1. TaOBrCl₂ [No. 12]: r2SCAN+rVV10 field gradient Vzz (Ta) -65.9 ×10²¹ V/m², field gradient's asymmetry (Ta) 0.16, quadrupole coupling size (Ta) 5051 MHz, highest NQR line (Ta) 1080 MHz, field gradient Vzz (O) -0.62 ×10²¹ V/m², field gradient's asymmetry (O) 0.60
2. Y₂ScRhAl₃Ge₂ [No. 38]: r2SCAN field gradient Vzz (Y) 2.66 ×10²¹ V/m², field gradient's asymmetry (Y) 0.55, field gradient Vzz (Sc) 1.28 ×10²¹ V/m², field gradient's asymmetry (Sc) 0.81, quadrupole coupling size (Sc) 6.79 MHz, highest NQR line (Sc) 1.35 MHz
3. MgPt₆Zn₈ [No. 148]: r2SCAN field gradient Vzz (Mg) 2.54 ×10²¹ V/m², field gradient's asymmetry (Mg) 0.00, quadrupole coupling size (Mg) 12.2 MHz, highest NQR line (Mg) 3.67 MHz
4. BaCdP₂O₇ [No. 2]: r2SCAN field gradient Vzz (Ba) 9.68 ×10²¹ V/m², field gradient's asymmetry (Ba) 0.61, quadrupole coupling size (Ba) 55.2 MHz, highest NQR line (Ba) 29.3 MHz, field gradient Vzz (Cd) 11.6 ×10²¹ V/m², field gradient's asymmetry (Cd) 0.32
5. KAg₂Br₃ [No. 59]: r2SCAN+rVV10 field gradient Vzz (K) 0.62 ×10²¹ V/m², field gradient's asymmetry (K) 0.97, quadrupole coupling size (K) 0.908 MHz, highest NQR line (K) 0.521 MHz, field gradient Vzz (Ag) -7.84 ×10²¹ V/m², field gradient's asymmetry (Ag) 0.15
6. Ca₄RhPd₂ [No. 166]: r2SCAN field gradient Vzz (Rh) 0.63 ×10²¹ V/m², field gradient's asymmetry (Rh) 0.00, field gradient Vzz (Pd) 0.12 ×10²¹ V/m², field gradient's asymmetry (Pd) 0.00, quadrupole coupling size (Pd) 1.88 MHz, highest NQR line (Pd) 0.563 MHz
7. Ca₈P₅Se [No. 82]: r2SCAN field gradient Vzz (Se) 4.02 ×10²¹ V/m², field gradient's asymmetry (Se) 0.00
8. AgAuZn₂ [No. 8]: r2SCAN field gradient Vzz (Ag) -2.05 ×10²¹ V/m², field gradient's asymmetry (Ag) 0.14
9. MgPt2 [Cmcm]: r2SCAN field gradient Vzz (Mg) -0.75 ×10²¹ V/m², field gradient's asymmetry (Mg) 0.76, quadrupole coupling size (Mg) 3.60 MHz, highest NQR line (Mg) 0.990 MHz
10. YPt₇Bi₂P₂ [No. 139]: r2SCAN field gradient Vzz (P) -3.21 ×10²¹ V/m², field gradient's asymmetry (P) 0.00
11. Ca2Pd4Zn3 [Cmce]: r2SCAN field gradient Vzz (Ca) -0.60 ×10²¹ V/m², field gradient's asymmetry (Ca) 0.86, quadrupole coupling size (Ca) 0.591 MHz, highest NQR line (Ca) 0.117 MHz
12. K₆H₂ClF₃ [No. 12]: r2SCAN field gradient Vzz (H) 0.019 ×10²¹ V/m², field gradient's asymmetry (H) 0.66, quadrupole coupling size (H) 0.0013 MHz, highest NQR line (H) 0.0012 MHz, field gradient Vzz (Cl) 0.95 ×10²¹ V/m², field gradient's asymmetry (Cl) 0.93
13. Ni₃VSb₂(PO₄)₆ [No. 146]: r2SCAN+U field gradient Vzz (V) -0.128 ×10²¹ V/m², field gradient's asymmetry (V) 0.00, quadrupole coupling size (V) 0.161 MHz, highest NQR line (V) 0.034 MHz
14. RbAgH2Cl4 [I222]: r2SCAN+rVV10 field gradient Vzz (Rb) 2.98 ×10²¹ V/m², field gradient's asymmetry (Rb) 0.24, quadrupole coupling size (Rb) 9.60 MHz, highest NQR line (Rb) 4.85 MHz, field gradient Vzz (Ag) 7.99 ×10²¹ V/m², field gradient's asymmetry (Ag) 0.49
15. SrSb₂ [No. 11]: r2SCAN+rVV10 field gradient Vzz (Sr) 1.89 ×10²¹ V/m², quadrupole coupling size (Sr) 14.0 MHz, highest NQR line (Sr) 2.32 MHz
16. Ni₄Zn₃Al [No. 123]: r2SCAN field gradient Vzz (Al) -0.29 ×10²¹ V/m², field gradient's asymmetry (Al) 0.00, quadrupole coupling size (Al) 1.03 MHz, highest NQR line (Al) 0.310 MHz
17. Ta₄W₃Cr [No. 123]: r2SCAN field gradient Vzz (Cr) -0.87 ×10²¹ V/m², field gradient's asymmetry (Cr) 0.00, quadrupole coupling size (Cr) 3.17 MHz, highest NQR line (Cr) 1.59 MHz
18. YScAg₄ [No. 65]: r2SCAN field gradient Vzz (Y) 2.05 ×10²¹ V/m², field gradient's asymmetry (Y) 0.02, field gradient Vzz (Sc) -0.24 ×10²¹ V/m², field gradient's asymmetry (Sc) 0.84, quadrupole coupling size (Sc) 1.26 MHz, highest NQR line (Sc) 0.250 MHz
19. Ti5Re4Ga [P4/mmm]: r2SCAN field gradient Vzz (Ga) -2.73 ×10²¹ V/m², field gradient's asymmetry (Ga) 0.00, quadrupole coupling size (Ga) 11.3 MHz, highest NQR line (Ga) 5.64 MHz
20. theta-CuAl₂ [No. 140]: r2SCAN field gradient Vzz (Cu) -3.05 ×10²¹ V/m², field gradient's asymmetry (Cu) 0.00, quadrupole coupling size (Cu) 16.2 MHz, highest NQR line (Cu) 8.11 MHz, field gradient Vzz (Al) -0.84 ×10²¹ V/m², field gradient's asymmetry (Al) 0.20 [experimental value: field gradient asymmetry 0.413 (for Al, at room temperature, by nuclear magnetic resonance, on a polycrystal)]
21. LaCu₂GaSi [No. 129]: r2SCAN field gradient Vzz (La) 6.76 ×10²¹ V/m², field gradient's asymmetry (La) 0.00, quadrupole coupling size (La) 33.7 MHz, highest NQR line (La) 7.21 MHz, field gradient Vzz (Ga) -6.02 ×10²¹ V/m², field gradient's asymmetry (Ga) 0.00
22. FeCoB [No. 69]: r2SCAN field gradient Vzz (Fe) 4.09 ×10²¹ V/m², field gradient's asymmetry (Fe) 0.34, field gradient Vzz (Co) 0.94 ×10²¹ V/m², field gradient's asymmetry (Co) 0.99, quadrupole coupling size (Co) 9.53 MHz, highest NQR line (Co) 1.83 MHz
23. KCoOsP₂ [No. 119]: r2SCAN field gradient Vzz (P) -2.98 ×10²¹ V/m², field gradient's asymmetry (P) 0.91
24. Li₃B₅O₈(OH)₂ [No. 92]: r2SCAN field gradient Vzz (H) 3.78 ×10²¹ V/m², field gradient's asymmetry (H) 0.09, quadrupole coupling size (H) 0.261 MHz, highest NQR line (H) 0.202 MHz
25. Ba₂AuSn [No. 123]: r2SCAN field gradient Vzz (Ba) -2.85 ×10²¹ V/m², field gradient's asymmetry (Ba) 0.00, quadrupole coupling size (Ba) 16.3 MHz, highest NQR line (Ba) 8.14 MHz, field gradient Vzz (Sn) -24.4 ×10²¹ V/m², field gradient's asymmetry (Sn) 0.00
26. LaY₂Ir₇Cu₂ [No. 166]: r2SCAN field gradient Vzz (La) 5.91 ×10²¹ V/m², field gradient's asymmetry (La) 0.00, quadrupole coupling size (La) 29.5 MHz, highest NQR line (La) 6.31 MHz, field gradient Vzz (Y) 0.60 ×10²¹ V/m², field gradient's asymmetry (Y) 0.00
27. PuRuB4 [Cmmm]: r2SCAN field gradient Vzz (Ru) 3.09 ×10²¹ V/m², field gradient's asymmetry (Ru) 0.74, quadrupole coupling size (Ru) 34.3 MHz, highest NQR line (Ru) 9.48 MHz
28. CeZr₇O₁₆ [No. 1]: r2SCAN field gradient Vzz (Ce) 11.6 ×10²¹ V/m², field gradient's asymmetry (Ce) 0.47
29. C₂₆H₃₆N₂O₆P₂ [No. 2]: r2SCAN+rVV10 field gradient Vzz (P) -4.91 ×10²¹ V/m², field gradient's asymmetry (P) 0.83, field gradient Vzz (N) -11.0 ×10²¹ V/m², field gradient's asymmetry (N) 0.10, quadrupole coupling size (N) 5.42 MHz, highest NQR line (N) 4.21 MHz
30. Zr3WMn8 [P1]: r2SCAN field gradient Vzz (W) 5.96 ×10²¹ V/m², field gradient's asymmetry (W) 0.94
31. Hf2PtAl2 [P4/mbm]: r2SCAN field gradient Vzz (Hf) -17.8 ×10²¹ V/m², quadrupole coupling size (Hf) 1453 MHz, highest NQR line (Hf) 311 MHz, field gradient Vzz (Al) 0.89 ×10²¹ V/m², field gradient's asymmetry (Al) 0.22
32. MnIn2OsO8 [Cmmm]: r2SCAN+U field gradient Vzz (In) 6.83 ×10²¹ V/m², field gradient's asymmetry (In) 0.65